In₂AgNi (Imm2, No. 44) | PBEsol+DMFT | electronic heat capacity coefficient γ 4.952 mJ/(mol K²)
PdO₂F₅ (P1, No. 1) | PBEsol+DMFT | electronic heat capacity coefficient γ 37.104 mJ/(mol K²)
VScSb, (001) slab, film thickness ~13 Å, plane indexed on the ordered lattice, Hf replacing the outermost Sc atoms | PBEsol+DMFT | electronic heat capacity coefficient γ 10.008 mJ/(mol K²)
Ga₂Mn₂Ge (P3̄m1, No. 164) | PBEsol+DMFT | electronic heat capacity coefficient γ 72.60 mJ/(mol K²)
V₃TeSe₅ (Cm, No. 8) | PBEsol+DMFT | electronic heat capacity coefficient γ 22.014 mJ/(mol K²)
AuV (P2₁/m, No. 11), (0 1 0)-oriented surface, 5.5 Å thick layer | PBEsol+DMFT | electronic heat capacity coefficient γ 5.898 mJ/(mol K²)
fct PtCo, under biaxial strain of +4.5% in the (001) plane, other dimensions fixed | PBEsol+DMFT | electronic heat capacity coefficient γ 81.46 mJ/(mol K²)
ordered MnSi₀.₅Ge₁.₅ (Amm2, No. 38) | PBEsol+DMFT (remark: not the ground state) | electronic heat capacity coefficient γ 38.13 mJ/(mol K²)
TiFe2In (P4/mmm), (110) surface, 8.5 Å film | PBEsol+DMFT | electronic heat capacity coefficient γ 52.52 mJ/(mol K²)
NiPdCo₄ (P6̄m2, No. 187), (112̄0)-oriented surface, 3.8 Å thick layer | PBEsol+DMFT | electronic heat capacity coefficient γ 262.62 mJ/(mol K²)
BaSrCuO2Se (I4/mmm), +1.5% biaxial strain in the (001) plane, other dimensions held | PBEsol+DMFT | electronic heat capacity coefficient γ 5.022 mJ/(mol K²)
D03 SnNi₃ | PBEsol+DMFT | electronic heat capacity coefficient γ 8.848 mJ/(mol K²) [experimental value: SnNi3 (P63/mmc): Sommerfeld coefficient = 9 mJ/(mol K²) (from the heat capacity, on a polycrystal)]
InNiCoSb (Pmn2₁, No. 31) | PBEsol+DMFT | electronic heat capacity coefficient γ 8.056 mJ/(mol K²)
Sc2TiSnN (P4/mmm) | PBEsol+DMFT | electronic heat capacity coefficient γ 16.035 mJ/(mol K²)
Co₂CaAs₂ (I4/mmm, No. 139), using the YCo₂As₂ cell parameters | PBEsol+DMFT | electronic heat capacity coefficient γ 28.200 mJ/(mol K²)
Mo₂ZrS₈ (C2/m, No. 12) | PBEsol+DMFT | electronic heat capacity coefficient γ 1.53 mJ/(mol K²)